Simulation summary

## AlHf2N MAX phase (space group P63/mmc)
r²SCAN results
remark: without LO-TO splitting
highest zone-center phonon: 532 cm⁻¹

## tetragonal AuKSe2 (space group P4/mbm), -1% biaxial strain in the (100) plane
HISS results
remark: without LO-TO splitting
highest zone-center phonon: 247 cm⁻¹
measured: unstrained AuKSe2 (P4/mbm): highest zone-centre phonon = 231 cm⁻¹ (far-infrared absorption)

## monoclinic C7H3N2O6Rb (space group C2/c)
r²SCAN+rVV10 results
remark: without LO-TO splitting
highest zone-center phonon: 3219 cm⁻¹

## monoclinic Mo2MnS4 (space group C2/m)
r²SCAN results
remark: without LO-TO splitting
highest zone-center phonon: 424 cm⁻¹

## tetragonal ordered Mg0.2Cd0.8O (space group I-4), -0.75% uniaxial strain along [001]
PBEsol results
remark: without LO-TO splitting
highest zone-center phonon: 506 cm⁻¹

## orthorhombic CClN (space group Pmmn), at 1.5 GPa
PBEsol+D3(BJ) results
remark: without LO-TO splitting
highest zone-center phonon: 2201 cm⁻¹
measured: CClN (Pmmn) at ambient pressure: highest zone-centre phonon = 2210 cm⁻¹ (polycrystal, 78 K, Raman)

## orthorhombic PdHf (space group Cmcm)
WC results
remark: without LO-TO splitting
highest zone-center phonon: 180 cm⁻¹

## monoclinic Pr4K2O2Cl9 (space group P21/m)
r²SCAN+rVV10 results
remark: has imaginary modes; without LO-TO splitting
highest zone-center phonon: 529 cm⁻¹

## orthorhombic Y2B3C (space group Imm2)
PET-OMAD-S (machine-learned potential) results
remark: without LO-TO splitting
highest zone-center phonon: 741 cm⁻¹

## hexagonal RuWHfC (space group P-6m2)
SevenNet-l3i5 (machine-learned potential) results
remark: without LO-TO splitting
highest zone-center phonon: 660 cm⁻¹

## triclinic ordered BaTeSe0.5S0.5 (space group P1), +2.4% biaxial strain in the (001) plane
PBEsol results
remark: without LO-TO splitting
highest zone-center phonon: 231 cm⁻¹

## GaAl2N3 (space group P3m1), -1% biaxial strain in the (0001) plane
r²SCAN results
remark: without LO-TO splitting
highest zone-center phonon: 808 cm⁻¹